{"compound": "double perovskite Ca2AlNbO6", "method": "GW (G₀W₀@r2SCAN)", "calculated least direct gap [eV]": 5.79, "quasiparticle weight at valence top": 0.76, "quasiparticle weight at conduction bottom": 0.80, "calculated band gap with spin-orbit coupling [eV]": 5.72, "calculated least direct gap with spin-orbit coupling [eV]": 5.77}
{"compound": "La3Si6N11", "space_group": "P4bm", "method": "DFT-HSE06", "calculated least direct gap [eV]": 4.35, "calculated band gap with spin-orbit coupling [eV]": 4.35, "density [g/cm³]": 4.89, "energy above competing phases [meV/atom]": -35}
{"compound": "Ti3O5", "space_group": "C2/m", "method": "r2SCAN+U", "calculated least direct gap [eV]": 0.65, "expt.": "band gap 0.3 eV (single crystal, 295 K, onset of optical conductivity from polarized reflectivity)"}
{"compound": "Gd2Mg2O5", "space_group": "Cmcm", "method": "DFT-r2SCAN", "calculated least direct gap [eV]": 3.73}
{"compound": "Cs2RbCu2F7", "space_group": "I4/mmm", "method": "r2SCAN+U", "calculated least direct gap [eV]": 1.99}
{"compound": "Tl3NpCl6", "space_group": "P21/c", "method": "DFT-HSE06", "calculated least direct gap [eV]": 3.31}
{"compound": "PdIr2F9", "space_group": "P-1", "method": "DFT-HSE06", "calculated least direct gap [eV]": 0.70}
{"compound": "YAlTeO6", "space_group": "P-31c", "method": "GW (G₀W₀@r2SCAN)", "calculated least direct gap [eV]": 6.71, "quasiparticle weight at valence top": 0.79, "quasiparticle weight at conduction bottom": 0.83, "calculated band gap with spin-orbit coupling [eV]": 6.60, "calculated least direct gap with spin-orbit coupling [eV]": 6.71}
{"compound": "Rb2Pa2O5F2", "space_group": "I4/mmm", "method": "DFT-HSE06", "calculated least direct gap [eV]": 4.90, "calculated band gap with spin-orbit coupling [eV]": 4.04, "calculated least direct gap with spin-orbit coupling [eV]": 4.32}
{"compound": "Rb4H2S", "space_group": "I41/amd", "method": "r2SCAN+rVV10", "calculated least direct gap [eV]": 3.27}
{"compound": "AgCo2O4", "space_group": "R-3m", "method": "r2SCAN+U", "calculated least direct gap [eV]": 1.15}
{"compound": "Rb3ZrF7", "space_group": "Cm", "method": "DFT-HSE06", "calculated least direct gap [eV]": 8.12, "calculated band gap with spin-orbit coupling [eV]": 8.12}
{"compound": "FeVO4", "space_group": "I-4", "method": "DFT-HSE06", "calculated least direct gap [eV]": 3.91, "expt.": "FeVO4 (P-1): optical gap 2.1 eV"}
{"compound": "Bi2Ga4O9", "space_group": "Pbam", "method": "GW (G₀W₀@r2SCAN)", "calculated least direct gap [eV]": 4.83, "quasiparticle weight at valence top": 0.78, "quasiparticle weight at conduction bottom": 0.83, "calculated band gap with spin-orbit coupling [eV]": 4.66, "calculated least direct gap with spin-orbit coupling [eV]": 4.68, "expt.": "band gap 2.75 eV (powder)"}
{"compound": "Ho2(SO4)3", "space_group": "Pbcn", "method": "DFT-HSE06", "remark": "4f levels left out", "calculated least direct gap [eV]": 7.89}
{"compound": "Ba5IrBr5", "space_group": "C2/m", "method": "DFT-HSE06", "calculated least direct gap [eV]": 0.61}
{"compound": "Cu2ZnSnS4", "space_group": "Pmn21", "method": "DFT-HSE06", "calculated least direct gap [eV]": 1.22}
{"compound": "Cs2OsBr2F4", "space_group": "Fmmm", "method": "r2SCAN+rVV10", "calculated least direct gap [eV]": 0.66, "calculated band gap with spin-orbit coupling [eV]": 0.65}
{"compound": "ferroelectric Sn2P2S6", "method": "vdW-DF2", "calculated least direct gap [eV]": 2.25}
{"compound": "rhombohedral KNbO3", "space_group": "R3m", "method": "DFT-HSE06", "calculated least direct gap [eV]": 4.63, "calculated band gap with spin-orbit coupling [eV]": 3.65}
{"compound": "ScNbIr2Bi2", "space_group": "Pmn21", "method": "DFT-HSE06", "calculated least direct gap [eV]": 0.83, "calculated band gap with spin-orbit coupling [eV]": 0.79, "calculated least direct gap with spin-orbit coupling [eV]": 0.79}
{"compound": "Ba2TaN3", "space_group": "Cmcm", "method": "DFT-HSE06", "calculated least direct gap [eV]": 2.44, "calculated band gap with spin-orbit coupling [eV]": 2.39, "calculated least direct gap with spin-orbit coupling [eV]": 2.45}
{"compound": "t-AlF3", "method": "DFT-HSE06", "calculated least direct gap [eV]": 10.03, "expt.": "AlF3 (R-3c): band gap 11.0 eV (approximate value)"}
{"compound": "Ga2Se2S", "space_group": "Imm2", "method": "DFT-HSE06", "calculated least direct gap [eV]": 2.48, "calculated band gap with spin-orbit coupling [eV]": 2.45}